compound	symmetry	functional	result	measured
CsAgTe	P213	HSE06	computed least direct gap 2.06 eV; computed band gap with spin-orbit coupling 1.77 eV	-
ordered CuGa0.5Al0.5Te2	I-4, no. 82	HSE06	computed least direct gap 1.70 eV	CuGa0.5Al0.5Te2 (alloy, I-42d): band gap = 1.65 eV (film, optical absorption)
C11H13NO3	P21, no. 4	HSE06	computed least direct gap 3.93 eV; computed band gap with spin-orbit coupling 3.90 eV	-
TlCuZrF7	Cmcm, no. 63	HSE06	computed least direct gap 4.15 eV; computed band gap with spin-orbit coupling 4.14 eV	-
Y3MnO6	P-1	r2SCAN+U	computed least direct gap 1.40 eV	-
Li2VF6	P42/mnm, no. 136	HSE06	computed least direct gap 3.48 eV	-
FeV(PO4)2F2	P-1	HSE06	computed least direct gap 2.45 eV	-
BaMnSnS4	Fdd2, no. 43	HSE06	computed least direct gap 3.17 eV; computed band gap with spin-orbit coupling 3.17 eV	band gap = 1.9 eV (orthorhombic)
SiP2O7	P63/m, no. 176	HSE06	computed least direct gap 8.19 eV; computed band gap with spin-orbit coupling 8.19 eV	-
Tl4SbBr7	C2/m, no. 12	r2SCAN+rVV10	computed least direct gap 0.94 eV; computed band gap with spin-orbit coupling 0.90 eV	-
Ba2AgPtO6	I4/m	HSE06	computed least direct gap 0.63 eV	-
Cs2SrPbCl6	Fm-3m	HSE06	computed least direct gap 5.27 eV; computed band gap with spin-orbit coupling 4.52 eV; computed least direct gap with spin-orbit coupling 4.52 eV	-